Calculated properties

Calculations on Sb2O3 (P2_1/c) with rVV10 yield a cell volume per atom of 17 Å³ per atom. Experimentally, Sb2O3 (Fd-3m) has a volume of 17.10 Å³/atom (diffraction).
Calculations on Al3OF7 (R3) with r²SCAN yield a net spin moment of 0.0 μB per atom.
With r²SCAN, we obtain for In3Au2AgY3 (P-62m) a wavelength at the reflectance minimum of 510 nm and a reflectance at the local minimum of the reflection spectrum of 46 %.
Calculations on Sn2InSr8 (C2/m) with r²SCAN yield a magnetisation μ_0M of 0.017 T and a spin polarization at E_F of 64 %.